formula & symmetry & case & method & remark & result & lab value \\
\hline
InP(110)/LiZnP(110) & - & - & r2SCAN+rVV10 with HSE06 band edges & - & VBM of InP relative to LiZnP -0.460 eV; CBM of InP relative to LiZnP -0.930 eV & - \\
Ta$_2$RhC & R-3m & neutral C vacancy defect ($\mathrm{Vac_{C}}$), 28-atom cell, μ$_i$ = μ$_i$(pure element) & DFT-r2SCAN & - & defect formation enthalpy ΔH$_f$ 2.6 eV & - \\
GaS & Pnnm & - & TASK & - & computed bandgap 3.1 eV & GaS (P63/mmc): band gap = 2.5 eV \\
Cu2MnSnSeS3 & Cm & - & DFT-r2SCAN & - & absolute local spin moment on Mn including SOC 4.16 μ_B & - \\
La$_3$Zn$_{11}$ & Immm & - & DFT-r2SCAN & - & shortest Zn–Zn distance 2.52 Å; La–Zn nearest-neighbor distance 3.10 Å & - \\
PrCoAl$_4$ & Pmma & conduction electrons & r2SCAN + spin-orbit coupling & The undoped crystal's own electrons and holes change the coefficient by 10 μV/K or more up to 10²¹ per cm³ at 300 K, up to 10²¹ at 600 K and up to 10²¹ at 900 K, and the second set's often at heavier doping and lower temperature too. Those values hang on the overlap, and on giving electrons and holes the same relaxation time. In the DFT code and without spin-orbit coupling, HSE06 gives these bands no gap & thermopower at 300 K for a doping level of 1e+18 cm⁻³ -8 μV/K; thermopower at 300 K for a doping level of 1e+19 cm⁻³ -8 μV/K; thermopower at 300 K for a doping level of 1e+20 cm⁻³ -10 μV/K; thermopower at 300 K for a doping level of 1e+21 cm⁻³ -19 μV/K & - \\
Ga$_2$Al$_4$N$_3$As$_3$ & P3m1 & Hg-on-Al substitution ($\mathrm{Hg_{Al}}$) (next to 4 As), 1 out of 12 & optB86b-vdW & - & density of states within about 0.4 eV of the Fermi energy 0.134 states/eV per atom & - \\
Mg$_2$PbSiP$_4$ & I-4 & - & DFT-r2SCAN & - & lattice contribution to the thermal conductivity along a at 300 K (Boltzmann transport, r2SCAN functional) 12.96 W/m-K; κ$_L$ along b at 300 K (r2SCAN, phonon BTE) 12.96 W/m-K; lattice contribution to the c-axis thermal conductivity at 300 K from Boltzmann transport theory at the r2SCAN level 11.59 W/m-K; mean free path above which phonons carry half of the heat at 300 K (Boltzmann transport, r²SCAN) 289.3 nm; κ$_L$ (avg., isotopically pure, 300 K, r2SCAN-BTE) 12.68 W/m-K; four-phonon scattering fraction for heat-carrying modes at 300 K from the Boltzmann transport equation with r2SCAN 6.5 % & - \\
MgRhGe$_2$ & Cmcm & - & DFT-r2SCAN & - & Rh–Ge nearest-neighbor distance 2.55 Å; Mg–Rh nearest-neighbor distance 2.62 Å & - \\
a-Si$_4$N$_2$O$_5$ & - & Br-on-O substitution ($\mathrm{Br_{O}}$), site-averaged & DFT-HSE06 & this method missed its lab check in oxides; a learned potential made the glass; HSE06 spreads holes too much in silica; only 1 of 6 sites gave a value & unrelaxed charge transition level from E$_{VBM}$, +1 → 0 in the +1 geometry 4.86 eV; vertical defect level below E$_c$, charge state +1 to 0 0.20 eV & - \\
LaPtSn$_2$ & Immm & - & r2SCAN+rVV10 & - & total magnetic moment per atom 0.0 μB/atom & - \\
Au$_4$In$_3$Sn & I4/mmm & - & DFT-r2SCAN & - & Au 5d orbital occupancy per atom 9.6; E$_F$-referenced center of mass of the occupied Au 5d partial DOS -4.76 eV; In 5s orbital occupancy per atom 1.5; E$_F$-referenced center of mass of the occupied In 5s partial DOS -5.10 eV; In 5p orbital occupancy per atom 1.8; E$_F$-referenced center of mass of the occupied In 5p partial DOS -3.76 eV & - \\
CaZnO2 & P3121 & - & DFT-r2SCAN & - & formation enthalpy -2.3 eV/atom & - \\
MgAl$_2$O$_4$ spinel & - & Pr-on-Mg substitution ($\mathrm{Pr_{Mg}}$), at the chemical potential limit most favorable to the defect & r2SCAN with HSE06 band edges & further charges may be stable & formation energy E$_f$ of the defect with charge +1 for a Fermi level at the top of the valence band -1.97 eV; formation energy E$_f$ of the defect with charge 0 for a Fermi level at the top of the valence band 4.76 eV & - \\
HfZrNi$_2$Pd$_2$In$_2$ & P-4m2 & - & DFT-r2SCAN & - & electronic density of states at the Fermi level N(E$_F$) 0.67 per eV per atom & - \\
RbSbTe$_2$ & R-3m & - & r2SCAN+rVV10 & - & E$_{hull}$ 0.0 meV atom⁻¹; cohesion energy 2.76 eV/atom; ρ 5.21 g/cc; ΔH$_f$ (incl. SOC) -0.597 eV/atom & - \\
Mn$_2$Al$_3$Ga$_3$ & Cmm2 & - & DFT-PBEsol & - & formation enthalpy -0.1 eV/atom & - \\
OsSe$_2$Cl$_{12}$ & Fdd2 & - & r2SCAN+rVV10 & - & absolute local spin moment on Os including SOC 1.05 μ_B & - \\
Sb$_2$S$_2$Se & R-3m & -1.5% isotropic strain within the (0001) plane & r2SCAN+D3(BJ) & - & lowest ω$_{opt}$(Γ) (< 0 if imaginary) 55.83 1/cm & - \\
Ca$_2$AgAu$_4$Al$_3$ & P-4m2 & - & DFT-r2SCAN & - & ε$_2$ at 0.5 eV excluding the intraband (Drude) term 96; ε$_2$ at 0.75 eV excluding the intraband (Drude) term 49; ε$_2$ at 1 eV excluding the intraband (Drude) term 31; ε$_2$ at 1.25 eV excluding the intraband (Drude) term 28; ε$_2$ at 1.5 eV excluding the intraband (Drude) term 25; ε$_2$ at 2 eV excluding the intraband (Drude) term 11 & - \\
PdAg2Bi & F-43m & - & DFT-r2SCAN & - & elastic tensor component C$_{11}$ 101 GPa; elastic tensor component C$_{12}$ 98.1 GPa; elastic tensor component C$_{44}$ 36.8 GPa & - \\
Cd$_2$P$_2$O$_7$ & C2/m & - & DFT-r2SCAN & - & V/N 12 Å^3/atom & Cd2P2O7 (P-1): volume = 12.12 Å³/atom (292 K, diffraction) \\
La$_2$PtGe$_2$ & I4$_1$/amd & - & DFT-r2SCAN & - & formation enthalpy -1.1 eV/atom & - \\
Co$_2$HfGe$_2$ & I4/mmm & - & DFT-PBEsol & - & V/N 14 Å^3/atom & - \\
Ge$_3$BiGaTe$_6$ & Cm & neutral Ge vacancy defect ($\mathrm{Vac_{Ge}}$) (site 2 of 3), 33-atom cell, μ$_i$ = μ$_i$(pure element) & r2SCAN+rVV10 & - & defect formation enthalpy ΔH$_f$ 0.8 eV & - \\
Cd(CH$_4$N$_2$S)$_2$(SCN)$_2$·2H$_2$O & P-1 & - & r2SCAN+rVV10 shifted to the HSE06 gap & - & refractive index n at 27° from [010] (λ = 589 nm) 1.69; index of refraction at 589 nm for light polarized 36° from the c-axis 1.83; 589 nm refractive index along an indicatrix axis inclined at 28° to a 2.09 & - \\
PrRu4P12 & Im-3 & - & DFT-r2SCAN & - & lightness (L*) 72; a* value 1; b* 0.00; C*$_{ab}$ 1 & - \\
MgGa2Se2Te2 & C2 & +2% biaxial strain in the (100) plane & DFT-PBEsol & - & V/N 29 Å^3/atom & - \\
NaV$_2$Cl$_6$ & C2/m & - & DFT-HSE06 & - & computed bandgap 1.0 eV & - \\
Be$_2$Si$_2$SbAs$_3$ & C2 & - & DFT-HSE06 & - & computed bandgap 1.4 eV & - \\
VO$_2$(IO$_3$) & Cc & - & r2SCAN+rVV10 & - & V 3d orbital occupancy per atom 2.9; barycentre of the filled part of the V 3d band referenced to the valence band edge E$_v$ -3.23 eV; I 5p orbital occupancy per atom 2.2; barycentre of the filled part of the I 5p band referenced to the valence band edge E$_v$ -5.31 eV; O 2p orbital occupancy per atom 4.8; barycentre of the filled part of the O 2p band referenced to the valence band edge E$_v$ -2.44 eV & - \\
Zr$_5$VC$_6$ & C2/m & -2.25% isotropic strain within the (001) plane & MS-PBEl & - & density of states within about 0.4 eV of the Fermi energy 0.256 states/eV per atom & - \\